FeNi (Cm) / r²SCAN / magnetization M 1.79 μB/atom [experiment: Fe0.5Ni0.5 (alloy, Fm-3m): saturation moment per atom = 1.69 μB (experimental value quoted from Swartzendruber et al.)]
Cu₄Mn (I4/m) / r²SCAN / magnetization M 0.81 μB/atom
C₁₂H₈MnN₂O₄ (C2/c) / r2SCAN+rVV10 / magnetization M 0.00 μB/atom
OsMn₂PbO₈ (Cmmm) / r2SCAN+U / magnetization M 0.00 μB/atom
ilmenite-type NiMnO₃ (R3̄), -3% biaxial strain parallel to (0001) / r2SCAN+SOC / magnetization M 0.20 μB/atom [experiment: unstrained NiMnO3 (ilmenite, R-3): saturation moment per atom = 0.14 μB (approximate, per formula unit)]
Tl₂O₃ (thallium(III) oxide) (R3̄c) / r²SCAN / magnetization M 0.00 μB/atom
Fe₂Zn₁₁O₁₄ (R3m) / r2SCAN+U / magnetization M 0.00 μB/atom
IrC₃O₃Cl (Pma2) / rev-vdW-DF2 / magnetization M 0.00 μB/atom
Cr₂HfB₂ (I4/mmm) / r²SCAN / magnetization M 0.00 μB/atom
Fe₃MnSe₄ (P4̄2m) / AM05 / magnetization M 0.03 μB/atom
InTiCo₂ (Fm3̄m) / r²SCAN / magnetization M 0.00 μB/atom
AlPt₁₂Cr₃ (P4/mmm) / r²SCAN / magnetization M 0.55 μB/atom
CuAgOS (P2₁/m) / r²SCAN / magnetization M 0.00 μB/atom
B₂SF₄ (C2) / r2SCAN+rVV10 / magnetization M 0.00 μB/atom
C40 vanadium disilicide (P6₄22) / r2SCAN+D3 / magnetization M 0.06 μB/atom
Al₃CoNb₂ (P6₃/mmc) / r²SCAN / magnetization M 0.00 μB/atom